Simulation summary

With r2SCAN+rVV10, from the optical spectrum, we obtain for tetragonal ThGeS in P4/nmm a plasma frequency of the Drude term of 4.86 eV.
With r2SCAN+rVV10, from the optical spectrum, we obtain for orthorhombic LuSe3 in Cmcm a plasma frequency of the Drude term of 6.79 eV.
Calculations on orthorhombic ZrSCl in Pmmn with r2SCAN+rVV10, from the optical spectrum yield a plasma frequency of the Drude term of 4.14 eV.
Calculations on cubic BiTl2Na in Fm-3m with r2SCAN, from the optical spectrum yield a plasma frequency of the Drude term of 1.71 eV.
Calculations on BiTaS2 in P63/mmc with r2SCAN+rVV10, from the optical spectrum yield a plasma frequency of the Drude term of 5.29 eV.
Calculations on CaF2-type Ga2Pt (wavelength: 633, thickness: 10) with PBEsol, from the optical spectrum yield a plasma frequency of the Drude term of 8.26 eV.
Calculations on hexagonal Ir2Y in P63/mmc (wavelength: 633, thickness: 10) with r2SCAN, from the optical spectrum yield a plasma frequency of the Drude term of 1.80 eV.
Calculations on BaPd2Si2 in I4/mmm with r2SCAN, from the optical spectrum yield a plasma frequency of the Drude term of 5.13 eV.
Calculations on cubic BiHgLi2 in Fm-3m with r2SCAN+rVV10, from the optical spectrum yield a plasma frequency of the Drude term of 6.60 eV.
Calculations on tetragonal Sc4NaSe5 in I4/m with r2SCAN+rVV10, from the optical spectrum yield a plasma frequency of the Drude term of 3.81 eV.
Calculations on tetragonal Sn2Cd2Ba in I4/mmm with r2SCAN, from the optical spectrum yield a plasma frequency of the Drude term of 5.44 eV.
Calculations on rhombohedral Cu4NaSb2 in R-3m with r2SCAN, from the optical spectrum yield a plasma frequency of the Drude term of 4.42 eV.
With r2SCAN, from the optical spectrum, we obtain for L21 AlZrPd2 a plasma frequency of the Drude term of 4.64 eV.
Calculations on orthorhombic GaZnCa in Imm2 with r2SCAN, from the optical spectrum yield a plasma frequency of the Drude term of 3.95 eV.
With PBE, from the optical spectrum, we obtain for tetragonal Sn2Mg2Li in I4/mmm (wavelength: 300, thickness: 10) a plasma frequency of the Drude term of 7.46 eV.
Calculations on Ca2Pb5Si in P4/mmm (wavelength: 532, thickness: 10) with PBEsol, from the optical spectrum yield a plasma frequency of the Drude term of 4.42 eV.
With r2SCAN+rVV10, from the optical spectrum, we obtain for tetragonal AcBaTe2F3 in P4mm a plasma frequency of the Drude term of 5.18 eV.
Calculations on Sr2InN in Cmcm (wavelength: 1064, thickness: 10) with PBEsol, from the optical spectrum yield a plasma frequency of the Drude term of 2.58 eV.
With r2SCAN, from the optical spectrum, we obtain for tetragonal Pt3Sb in I4/mmm a plasma frequency of the Drude term of 2.09 eV.
With r2SCAN, from the optical spectrum, we obtain for orthorhombic GaPdY in Pnma a plasma frequency of the Drude term of 3.79 eV.
Calculations on tetragonal RhLi4H4 in I4/m (wavelength: 633, thickness: 10) with PBEsol, from the optical spectrum yield a plasma frequency of the Drude term of 4.01 eV.
Calculations on Li3Lu2Te4 in R-3m (wavelength: 633, thickness: 10) with r2SCAN, from the optical spectrum yield a plasma frequency of the Drude term of 2.83 eV.
Calculations on 3R-tantalum diselenide in R3m with r2SCAN+rVV10, from the optical spectrum yield a plasma frequency of the Drude term of 2.11 eV. Experiment gives TaSe2 (P63/mmc) a plasma energy of 0.746 eV (single crystal, along c, polarised reflectivity).
Calculations on monoclinic calcium diazenide (CaN2) in C2/c with r2SCAN+rVV10, from the optical spectrum yield a plasma frequency of the Drude term of 5.16 eV.